Task: estimate the DFT-r2SCAN result for the (100) surface of A15 V3As (space group Pm-3n) (ending in half a plane of V over V2As).
Answer: outward relaxation of surface V atoms relative to the slab center -0.14 Å

Task: estimate the r2SCAN+rVV10 shifted to the HSE06 gap result for C10H11NO2S (space group #2).
Answer: refractive index at 589 nm in a direction 52° from the a axis 1.65, refractive index at 589 nm in a direction 40° from the a axis 1.88 and n (λ = 589 nm, E at 26° to b) 1.90

Q: What does DFT-r2SCAN give for HfTi2AlN (space group #123)?
A: The imaginary dielectric function ε2 (interband only) at 3 eV is 18 and the imaginary dielectric function ε2 (interband only) at 5 eV is 6.3.

Q: What does HSE06 + SOC give for electrons in the conduction band of ZrGeTeSe3 (space group #36)?
A: The thermopower at 900 K for a doping level of 1e+18 cm⁻³ is -466 uV/K, the thermopower at 900 K for a doping level of 1e+19 cm⁻³ is -444 uV/K, the thermopower at 900 K for a doping level of 1e+20 cm⁻³ is -255 uV/K and the thermopower at 900 K for a doping level of 1e+21 cm⁻³ is -89 uV/K.

Q: What does PBEsol+DMFT give for Nb3AuN (space group Pm-3m)?
A: The largest screened d-shell local moment in the paramagnetic phase is 0.131 μ_B, the largest instantaneous d-shell moment m_inst is 1.720 μ_B and the mass enhancement m*/m is 1.138.

Q: What does DFT-HSE06 give for Cu2HgSnSe3S (space group Cm)?
A: The theoretical smallest valence-to-conduction band separation at the same k-point is 0.43 eV.

Q: What does DFT-r2SCAN give for Cu5Ga (space group P-62m)?
A: The average Bader volume per Cu atom is 11.7 Å3 and the average Bader volume per Ga atom is 12.6 Å3.

Q: What does DFT-r2SCAN give for MgSiTeO6 (space group #163) (evaluated at temperature T = 600 K)?
A: The κ_lat is 7.1 W/m·K, the lattice thermal conductivity κ_pure of isotopically pure material is 7.2 W/m·K, the lattice contribution to the thermal conductivity with 100 nm grains is 5.4 W/m·K, the phonon thermal diffusivity is 2.0 mm²/s, the isochoric heat capacity per unit volume is 3.59 MJ/(m³ K) and the heat-capacity-weighted mean anharmonic linewidth relative to frequency (%) is 2.3.

Task: estimate the r2SCAN+rVV10 result for Na2GeO3 (space group Cmc21).
Answer: volume 13.5 Å3/atom
When it is measured, the volume is 13.78 Å³/atom (diffraction).

Q: What does r2SCAN+U give for Bi2NiSnO6 (space group #14)?
A: The maximum spin moment within an atomic sphere is 1.71 μ_B, the mean spin-splitting energy over the uppermost 1 eV of the occupied bands is 0.037 eV, the avg. spin splitting (CBM to CBM + 1 eV) is 0.058 eV and the energy by which the best altermagnetic configuration is favored over the best non-altermagnetic one is 0.1 meV per magnetic atom.

Q: What does r2SCAN+rVV10 shifted to the HSE06 gap give for PuHICl (space group R3m)?
A: The lowest photon energy with direct absorption coefficient α_dir ≥ 1 μm⁻¹ is 3.02 eV, the theoretical blueshift of the absorption onset from the bandgap is 0.04 eV, the lowest photon energy with direct absorption coefficient α_dir ≥ 10 μm⁻¹ is 3.10 eV, the direct-transition absorption coefficient α(589 nm) is 0.00 per μm and the limiting efficiency of a 0.5-micrometre-thick solar cell based on the direct absorption spectrum is 3.6 %.

Q: What does DFT-r2SCAN give for BaY3Ir (space group #11)?
A: The volume is 33.1 Å3/atom.

Q: What does r2SCAN+rVV10 give for Ag2CdSiTe2Se2 (space group #42)?
A: The volume is 28.1 Å3/atom.

Task: estimate the r2SCAN+U result for NaAc2WO6 (space group R-3).
Answer: principal EFG component Vzz at the W site -23.4 ×10²¹ V/m², ηQ(W) 0.00, principal EFG component Vzz at the O site -1.21 ×10²¹ V/m², ηQ(O) 0.72, absolute value of eQV_zz/h at the oxygen nucleus 0.748 MHz and maximum oxygen nuclear quadrupole resonance (NQR) frequency 0.207 MHz

Q: What does HSE06 + SOC give for free holes in C8H6Br2HgN4 (space group #14)?
A: The maximum power factor per unit relaxation time (PF/τ) at 300 K is 7.1 ×10¹⁰ W/(m K² s), the maximum power factor per unit relaxation time (PF/τ) at 600 K is 16 ×10¹⁰ W/(m K² s) and the maximum power factor per unit relaxation time (PF/τ) at 900 K is 20 ×10¹⁰ W/(m K² s).

Q: What does r2SCAN+U+rVV10 give for Mn3F8·12H2O (space group #2)?
A: The hull distance is 0.0 meV atom⁻¹ and the D_calc is 2.16 g/cm^3.

Q: What does DFT-r2SCAN give for BaCuRuF7 (space group #9)?
A: The hull distance is 39 meV atom⁻¹, the cohesive energy per atom is 4.42 eV/atom and the D_calc is 5.40 g/cm^3.

Task: estimate the DFT-r2SCAN result for CaB2C (space group #135).
Answer: principal EFG component Vzz at the Ca site -1.54 ×10²¹ V/m², ηQ(Ca) 0.71, absolute value of eQV_zz/h at the calcium nucleus 1.52 MHz, maximum calcium nuclear quadrupole resonance (NQR) frequency 0.309 MHz, principal EFG component Vzz at the C site 3.49 ×10²¹ V/m² and ηQ(C) 0.03

Q: What does DFT-r2SCAN give for Ba2AlNpS6 (space group Fm-3m)?
A: The free-carrier plasma frequency is 1.39 eV, the Fermi-surface rms average of vF is 3.22 ×10⁵ m/s, the bulk resistivity × electron mean free path is 85.2 ×10⁻¹⁶ Ω m² and the degree of spin polarization of the current is 100 %.

Task: estimate the r2SCAN+rVV10 result for AsTe2 (space group #62).
Answer: volume 29.1 Å3/atom

Q: What does DFT-r2SCAN give for Ca2Cu7Al3 (space group #10)?
A: The principal EFG component Vzz at the Ca site is 2.08 ×10²¹ V/m², the ηQ(Ca) is 0.18, the absolute value of eQV_zz/h at the calcium nucleus is 2.05 MHz and the maximum calcium nuclear quadrupole resonance (NQR) frequency is 0.438 MHz.

Q: What does r2SCAN+rVV10 shifted to the HSE06 gap give for Sr2AsI (space group #166)?
A: The refractive index in the long-wavelength limit is 2.34, the high-frequency dielectric constant is 5.48, the 589 nm refractive index is 2.63, the static electronic birefringence is 0.005, the birefringence at 589 nm is 0.078 and the lowest photon energy with direct absorption coefficient α_dir ≥ 1 μm⁻¹ is 2.28 eV.

Task: estimate the MACE-MPA-0 (machine-learned potential) result for Cs2CaCd2S4 (space group #12).
Answer: volume 30.3 Å3/atom

Task: estimate the HSE06+D3 result for Tl2SrSe2 (space group R-3m).
Answer: volume 30.2 Å3/atom

Q: What does r2SCAN+rVV10 give for Na2PmHoSe4 (space group #10)?
A: The conduction-band effective mass along b is 0.45 m_e, the electron effective mass in a direction tilted 3 degrees from the a axis is 0.48 m_e and the electron effective mass in a direction tilted 3 degrees from the perpendicular to the ab plane is 0.70 m_e.

Task: estimate the DFT-r2SCAN result for LiBaYO3 (space group #63).
Answer: hull distance 0.0 meV atom⁻¹, cohesive energy per atom 5.77 eV/atom and D_calc 5.32 g/cm^3

Task: estimate the DFT-r2SCAN result for Nb4Ga2N (space group #55).
Answer: NN Nb–N separation 2.16 Å and first-neighbor distance r(Ga–Ga) 2.69 Å

Q: What does r2SCAN+rVV10 give for Fr2RbTaTe4 (space group #121)?
A: The n-type DOS effective mass is 1.1 m_e, the CB effective density of states at 300 K is 2.7e+19 per cm³, the CB1–CB2 separation is 0.01 eV, the effective mass of holes is 1.3 m_e, the density-of-states mass md* for holes is 2.0 m_e and the valence-band effective DOS at 300 K is 7e+19 per cm³.

Q: What does DFT-HSE06 give for Mg on Y's site in YWN3 (space group P21/m)?
A: The (-/3+) CTL above the VBM is 0.65 eV and the (-/3+) CTL below the CBM is 1.74 eV.

Task: estimate the DFT-r2SCAN result for CuAu2Zn3 (space group #65).
Answer: incompressibility 134 GPa

Task: estimate the DFT-r2SCAN result for the (100) facet of SrCu2Sn2 (space group #12) (Sn termination above Cu).
Answer: work function 4.43 eV

Task: estimate the HSE06 + SOC result for electrons in SrZnSn (space group P63/mmc).
Answer: maximum power factor per unit relaxation time (PF/τ) at 300 K 20 ×10¹⁰ W/(m K² s), maximum power factor per unit relaxation time (PF/τ) at 600 K 57 ×10¹⁰ W/(m K² s) and maximum power factor per unit relaxation time (PF/τ) at 900 K 79 ×10¹⁰ W/(m K² s)